the (010) NiCuAl surface (Cmcm) (11.7 Å film) was studied in HSE06 hybrid DFT (remark: doubtful: it includes the strain energy of another functional's geometry), where its surface formation energy equals 2.07 J m⁻². Within r2SCAN meta-GGA, W₂RuB₂ (P4/mnc) is found to have a W 5d projected DOS at the Fermi level (states/eV per W atom) of 0.37, a Ru 4d projected DOS at the Fermi level (states/eV per Ru atom) of 0.45 and a B 2p projected DOS at the Fermi level (states/eV per B atom) of 0.049. Within r2SCAN meta-GGA, NiCu₂Au (I-4m2) is found to have a Bader partial charge averaged over Ni sites of 0.14 e, a Bader partial charge averaged over Cu sites of 0.21 e and a Bader partial charge averaged over Au sites of -0.56 e. Na4P2Se6 (Cmce) was studied in r²SCAN+rVV10, where its m_e* (DOS) equals 0.67 mₑ, its effective conduction band density of states (300 K) equals 1.4e+19 cm⁻³, its energy separation between the two lowest conduction bands equals 0.04 eV, its hole effective mass equals 2.2 mₑ, its density-of-states mass m_d* for holes equals 3.1 mₑ and its effective valence band density of states (300 K) equals 1.4e+20 cm⁻³. Within HSE06 hybrid DFT, ordered MgTa₀.₇₅Nb₀.₂₅N₂ (R-3m) is found to have a calculated E_g^SOC of 0.00 eV. Tl4CdI6 (P4/mnc) was studied in r²SCAN+rVV10, where its m_e* (DOS) equals 0.35 mₑ, its effective conduction band density of states (300 K) equals 5.1e+18 cm⁻³, its energy separation between the two lowest conduction bands equals 0.06 eV, its hole effective mass equals 0.63 mₑ, its density-of-states mass m_d* for holes equals 0.63 mₑ and its effective valence band density of states (300 K) equals 1.2e+19 cm⁻³. Within r²SCAN+rVV10 with HSE06 band edges, the RuAl₂ (101)/TiO₂ (101) [I4₁/amd] interface is found to have a VBO (RuAl₂ relative to TiO₂) of 3.42 eV and a CBO (RuAl₂ relative to TiO₂) of 0.42 eV. MnNi₂Au (P4/mmm) was studied in r2SCAN meta-GGA, where its number of electrons in occupied 3d states per Mn atom equals 5.6, its occupied Mn 3d band center relative to the Fermi level equals -2.84 eV, its number of electrons in occupied 3d states per Ni atom equals 8.9, its occupied Ni 3d band center relative to the Fermi level equals -1.83 eV, its number of electrons in occupied 5d states per Au atom equals 9.6 and its occupied Au 5d band center relative to the Fermi level equals -5.54 eV. The germanium 3d core state in ordered TiGe₀.₂₅Si₁.₇₅ (I2₁2₁2₁) (reference: germanium, in space group 227) was studied in r2SCAN meta-GGA, where its BE relative to E_F equals 28.59 eV, its shift in binding energy equals -0.77 eV, its initial-state core-level shift equals -0.46 eV and its final-state contribution to the core-level shift equals -0.31 eV. Within r²SCAN+SOC, n-type conduction in Zr₄O₅N₂ (I4cm) is found to have a maximum PF/τ at 300 K of 3.8 ×10¹⁰ W/(m K² s), a maximum PF/τ at 600 K of 10 ×10¹⁰ W/(m K² s) and a maximum PF/τ at 900 K of 16 ×10¹⁰ W/(m K² s). C₉H₁₃NO₄ (P2₁) was studied in r²SCAN+rVV10, where its energy above the ground-state hull equals 300 meV/atom, its cohesive energy equals 4.55 eV/atom and its calculated density equals 1.37 g/cc. Y6Mg23Au (Fm-3m) was studied in r2SCAN meta-GGA, where its unscreened Drude plasma frequency ħω_p equals 2.35 eV, its lowest plasmon energy ħω_pl equals 11.38 eV, its Q_LSP (−ε′/ε″) at 633 nm equals 0.63, its solar absorptance of an opaque sample equals 29 %, its visible light transmission (VLT) through a 10 nm film equals 23 % and its average interband dielectric loss factor ε″ over the 800–2500 nm band equals 55. Mg3MnTe4 (Pmn21) (at 300 K) was studied in r²SCAN+rVV10, where its median mean free path of heat carriers equals 140 nm, its median v_g of heat-carrying phonons equals 1.7 km/s and its median relaxation time of heat-carrying phonons equals 86 ps. C₁₄H₈Cl₄N₂OS (P-1) was studied in r²SCAN+SOC, where its valence-band spin splitting Δ_v equals 0.00 meV, its valence-band spin-splitting strength α_v equals 0.00 eV Å, its spin-splitting energy ΔE (CB) equals 0.00 meV and its conduction-band spin-splitting constant α equals 0.00 eV Å. SnTeS₄ (P-1) (+1% biaxial strain in the (100) plane, other dimensions held) was studied in evGW@r²SCAN, where its calculated electronic band gap equals 1.80 eV. TiCuGa₂ (P4/mmm) was studied in r²SCAN+rVV10, where its G equals 78 GPa and its Young's modulus E equals 196 GPa. Ba2Mg3Al (R-3m) was studied in DFT (PBEsol), where its volume per atom equals 30.2 Å³ per atom. Experimentally, Ba2Mg3Al (P63/mmc) has a volume of 29.41 Å³/atom (293 K, diffraction). Within r2SCAN meta-GGA, Hf₂TiAuN (P4/mmm) is found to have a ΔH_f of -1.08 eV/atom. Li2CaSn2Te4 (R-3m) was studied in r²SCAN, of the electrons alone, at long wavelengths, where its optical birefringence equals 0.369 and its optical index n equals 3.227. TaAl₇ (Fm-3m) was studied in r2SCAN meta-GGA, where its calculated E_g^SOC equals 0.00 eV. ZrTiCSb (P-3m1) was studied in r2SCAN meta-GGA, where its minimum Ti–C interatomic distance equals 2.21 Å, its minimum Zr–C interatomic distance equals 2.30 Å and its minimum Ti–Sb interatomic distance equals 2.88 Å. Ta₅Nb₄Rh (P4/mmm) was studied in r2SCAN meta-GGA, where its electronic density of states at the Fermi level N(E_F) equals 1.09 per eV per atom. Sc₃MgO (Cm) was studied in r2SCAN meta-GGA, where its magnetic polarization J equals 0.11 T and its spin polarization P at the Fermi energy equals 15 %. Hg₃BiI₃ (Pm) (-3% uniaxial strain along [010]) was studied in DFT (PBEsol), where its volume per atom equals 38.6 Å³ per atom.